Calculated properties

[GW (G0W0 from r2SCAN)] Zn3Se2S (Cc): theoretical minimum direct band gap = 2.94 eV, quasiparticle renormalization factor Z at the VBM = 0.79, Z factor at the conduction band edge = 0.81, theoretical band gap with SOC = 2.86 eV, theoretical direct band gap with SOC = 2.86 eV
[GW (G0W0 from r2SCAN)] ScWO4 (Cmmm): theoretical minimum direct band gap = 2.11 eV, quasiparticle renormalization factor Z at the VBM = 0.76, Z factor at the conduction band edge = 0.77
[HSE] LuNb3(PO4)6 (R3): theoretical minimum direct band gap = 4.60 eV, theoretical band gap with SOC = 4.57 eV, theoretical direct band gap with SOC = 4.57 eV
[HSE] HfFeBr6 (C2/c, monoclinic): theoretical minimum direct band gap = 3.46 eV, theoretical band gap with SOC = 3.42 eV
[HSE] CaCs6Cl8 (R-3, rhombohedral): theoretical minimum direct band gap = 6.21 eV, theoretical band gap with SOC = 6.09 eV
[HSE] C22H32N6O6 (P-1): theoretical minimum direct band gap = 4.24 eV, theoretical band gap with SOC = 4.24 eV
[HSE] PaLiKCl6 (P-31c, trigonal): theoretical minimum direct band gap = 3.47 eV
[HSE] Ca2Ge3O8 (C2/m, monoclinic): theoretical minimum direct band gap = 5.45 eV
[HSE] ZnIn3SnP5 (C222): theoretical minimum direct band gap = 1.36 eV
[HSE] Ti2MgSi4O12 (P1, triclinic): theoretical minimum direct band gap = 2.62 eV
[r2SCANh] IrVO5 (C2/c): theoretical minimum direct band gap = 1.02 eV, ρ_calc = 5.88 g/cm³, decomposition energy (negative if stable) = 83 meV atom⁻¹
[HSE] Cd2Si2As3P (C2): theoretical minimum direct band gap = 1.72 eV, theoretical band gap with SOC = 1.69 eV
[HSE] PuNaGe2Br8 (P2/m, monoclinic): theoretical minimum direct band gap = 2.73 eV
[HSE] UPrBa2O6 (I4/m, tetragonal) (remark: 4f levels left out): theoretical minimum direct band gap = 3.89 eV
[r²SCAN] AlAgP2O7 (P21/c, monoclinic): theoretical minimum direct band gap = 3.94 eV
[HSE] lithium metavanadate (LiVO3) (R-3, rhombohedral): theoretical minimum direct band gap = 4.10 eV [measured: LiVO3 (C2/c): band gap 3.1 eV (powder, 295 K, diffuse reflectance)]
[r²SCAN] Ba2HgB2O6 (C2/m, monoclinic): theoretical minimum direct band gap = 1.92 eV, theoretical band gap with SOC = 1.89 eV
[HSE] FeNiKF6 (P312, trigonal): theoretical minimum direct band gap = 4.81 eV
[HSE] NpBaNaBr6 (P-31c, trigonal): theoretical minimum direct band gap = 3.80 eV
[r2SCAN+U] Sr2AgCuO4 (C2/m): theoretical minimum direct band gap = 0.55 eV, theoretical band gap with SOC = 0.53 eV
[HSE] Tm5Ho3N8 (R-3m, rhombohedral) (remark: 4f levels left out): theoretical minimum direct band gap = 0.96 eV
[HSE] AgFr2AsI6 (Fm-3m, cubic): theoretical minimum direct band gap = 1.76 eV, theoretical band gap with SOC = 0.70 eV, theoretical direct band gap with SOC = 1.44 eV
[r²SCAN] Na3AgS2 (Ibam): theoretical minimum direct band gap = 2.95 eV
[HSE] Ag2HgGeS4 (Pc): theoretical minimum direct band gap = 1.56 eV
[HSE] PuO2(OH)2 (C2/m): theoretical minimum direct band gap = 3.15 eV
[HSE] PuTl2Br6 (P-31m, trigonal): theoretical minimum direct band gap = 1.36 eV
[HSE] Ti3FeBi5O15 (Cm, monoclinic): theoretical minimum direct band gap = 3.70 eV, theoretical band gap with SOC = 3.31 eV [measured: Ti3FeBi5O15 (Aurivillius, Cmc21): band gap 2.1 eV (nanostructured, hydrothermal); Ti3FeBi5O15 (Aurivillius, Cmc21): optical gap 3.3 eV (298 K, direct allowed transition, approximate, polycrystalline film, optical)]
[r2SCAN+rVV10] C12H14N4S2 (P-1, triclinic): theoretical minimum direct band gap = 3.05 eV
[HSE] PtYCa2O6 (P21/c, monoclinic): theoretical minimum direct band gap = 0.90 eV
[HSE] UCsCl4 (C2/c, monoclinic): theoretical minimum direct band gap = 0.87 eV
[r2SCANh] Mg2LaH7 (P41212, tetragonal): theoretical minimum direct band gap = 3.90 eV, ρ_calc = 3.38 g/cm³, decomposition energy (negative if stable) = 1 meV atom⁻¹ [measured: density 3.349 g/cm³]
[HSE] ScLi2KCl6 (R3, rhombohedral): theoretical minimum direct band gap = 5.67 eV, theoretical band gap with SOC = 5.65 eV